Calculated properties

When rock-salt zirconium nitride (at a pressure of 10 GPa) is calculated with MS2, the volume is 11.5 Å³ per atom. As measured, ZrN (Fm-3m) at ambient pressure has a volume of 11.99 Å³/atom (diffraction).

When palladium(II) selenide (P4$_{2}$/m) (-3% isotropic strain within the (001) plane) is calculated with GGA-PBE, the volume is 19.9 Å³ per atom. Experiment gives unstrained PdSe (P42/mbc) a volume of 19.50 Å³/atom (153 K, diffraction).

We ran PBE+D3(BJ) on ordered In$_{0.75}$Ga$_{0.25}$As (Cm) and found that its volume is 27.4 Å³ per atom.

When NiTaO$_{4}$ (P2$_{1}$/c) is calculated with r2SCAN+U, the volume is 10.8 Å³ per atom.

When CaMnO4 (I41/amd) is calculated with r²SCAN, the volume is 13.5 Å³ per atom.

We ran r2SCAN+rVV10 on Fr2CeI4Br2 (I4/mmm) and found that its volume is 43.8 Å³ per atom.

When SrAl$_{4}$ (I4/mmm) is calculated with r²SCAN, the volume is 22.2 Å³ per atom.

We ran GGA-PBE on ordered Zr$_{0.5}$Ti$_{0.5}$N (R3m) and found that its volume is 13.7 Å³ per atom.

When palladium dioxide (P$\bar{3}$m1) is calculated with r2SCAN+rVV10, the volume is 11.1 Å³ per atom.

We ran r2SCAN+D4 on half-Heusler LuPtBi and found that its volume is 24.0 Å³ per atom.

When CsHg$_{2}$Cl$_{3}$ (P4/mmm) is calculated with r2SCAN+rVV10, the volume is 34.1 Å³ per atom.

We ran GGA-PBE on Nb2AlC MAX phase (P63/mmc) (+2.4% uniaxial strain along [0001]) and found that its volume is 14.8 Å³ per atom.

We ran r²SCAN on La$_{2}$MnCrO$_{6}$ (C2/m) and found that its volume is 11.9 Å³ per atom.

When NiHfS$_{2}$Br$_{2}$ (R$\bar{3}$m) is calculated with r2SCAN+rVV10, the volume is 23.1 Å³ per atom.

When LiBeAs (R3m) is calculated with r²SCAN, the volume is 13.4 Å³ per atom. When LiBeAs (P4/nmm) is measured, the volume is 14.57 Å³/atom (diffraction).

When anatase titanium dioxide is calculated with PET-OMat-S (machine-learned potential), the volume is 11.7 Å³ per atom. Measurements on it find a volume of 12.01 Å³/atom (diffraction).

We ran r2SCAN+rVV10 on RbTa$_{2}$PS$_{2}$ (P6$_{3}$/mmc) and found that its volume is 18.9 Å³ per atom.